Simulation summary

Q: What does DFT (r2SCAN) give for Sc$_{2}$IrO$_{5}$ in C2/c?
A: The formation energy is -2.66 eV per atom.

Q: What does r²SCAN+U give for Na2CdUBr8 in P2/m?
A: The electron effective mass is 15.00 electron masses.

Q: What does DFT (r2SCAN) give for the (10-11) surface of GdH3 in P63/mmc (ending in Gd over 2 H)?
A: The surface energy is 0.98 J/m².

Q: What does r²SCAN+rVV10 with HSE06 band edges give for orthorhombic ZrPtGe(100) on top of tetragonal BaTiO$_{3}$(100) (remark: this method failed a lab check: a barrier's change between two metals on one substrate)?
A: The electron barrier is 0.18 eV and the hole barrier is 3.10 eV.

Task: estimate the DFT (r2SCAN) result for Li$_{2}$Sr$_{2}$BrCl$_{5}$ in P1 (keeping the Li$_{2}$Ca$_{2}$BrCl$_{5}$ lattice).
Answer: calculated smallest direct gap 5.813 eV

Task: estimate the r²SCAN+rVV10 result for ZrSnTe3 in Pnma.
Answer: electron mass (along b) 0.19 m_e, electron mass (along a) 3.9 m_e and electron mass (along c) 5.0 m_e

Q: What does DFT (r2SCAN) give for LiB in P63/mmc?
A: The volume is 10.8 Å³ per atom.

Task: estimate the DFT (r2SCAN) result for BaSc$_{2}$S$_{4}$ in Pnma.
Answer: electron Frohlich coupling 1.40, electron polaron binding 60 meV, electron polaron mass 0.80 m_e, hole Frohlich coupling 1.70, hole polaron binding 74 meV and hole polaron mass 1.2 m_e

Task: estimate the DFT (r2SCAN) result for HgTe in P4$_{2}$/mnm.
Answer: density 7.242 g/cm³, mean distance to the nearest neighbour 2.813 Å, lattice constant a 8.040 Å, lattice constant c 4.656 Å and mean distance from the Te site to its 4 nearest neighbours 2.858 Å
Experimentally, HgTe (zincblende, F-43m) has a density of 8.12 g/cm³ (300 K).

Task: estimate the r²SCAN+rVV10 result for CaYAgTe3 in Pnma.
Answer: vibrational free energy (50 K) 19 meV/atom, vibrational free energy (100 K) 12 meV/atom, vibrational free energy (200 K) -16 meV/atom, vibrational free energy (298 K) -56 meV/atom, vibrational free energy (600 K) -222 meV/atom and vibrational free energy (1000 K) -503 meV/atom

Task: estimate the r²SCAN+rVV10 result for TlAgTiBr$_{6}$ in P312.
Answer: mean Bader basin volume (Tl) 32.0 Å³, mean Bader basin volume (Ag) 20.1 Å³, mean Bader basin volume (Ti) 9.3 Å³ and mean Bader basin volume (Br) 36.3 Å³

Q: What does hybrid DFT (HSE06) give for Hg2TeS in I-42d?
A: The calculated band gap is 0.00 eV.

Task: estimate the r²SCAN+rVV10 result for ScP$_{2}$S$_{6}$ in R3 (at a temperature of 300 K) (remark: metallic, and in good metals electrons carry most of the heat; the lattice part leaves out scattering by electrons, so may be too high).
Answer: lattice thermal conductivity (a) 3.9 W/(m K), lattice thermal conductivity (b) 3.9 W/(m K) and lattice thermal conductivity (c) 1.3 W/(m K)

Q: What does SevenNet-0+D3(BJ) (machine-learned potential) give for MgHgS$_{2}$ in Pmc2$_{1}$?
A: The lowest optical phonon at the zone centre (negative if imaginary) is 26.43 cm⁻¹.

Task: estimate the DFT (r2SCAN) result for brannerite-type MgV$_{2}$O$_{6}$ in C2/m (remark: without LO-TO splitting).
Answer: highest zone-center phonon 962 cm⁻¹
When MgV2O6 (C2/m) is measured, the highest zone-centre phonon is 925 cm⁻¹ (powder, Raman).

Q: What does r²SCAN+U give for NiPuF6 in R-3?
A: The elastic constant (C11) is 36.5 GPa, the elastic constant (C12) is -0.6 GPa, the elastic constant (C13) is 21.8 GPa, the elastic constant (C33) is 79.8 GPa, the elastic constant (C44) is 33.8 GPa and the elastic constant (C14) is -12.3 GPa.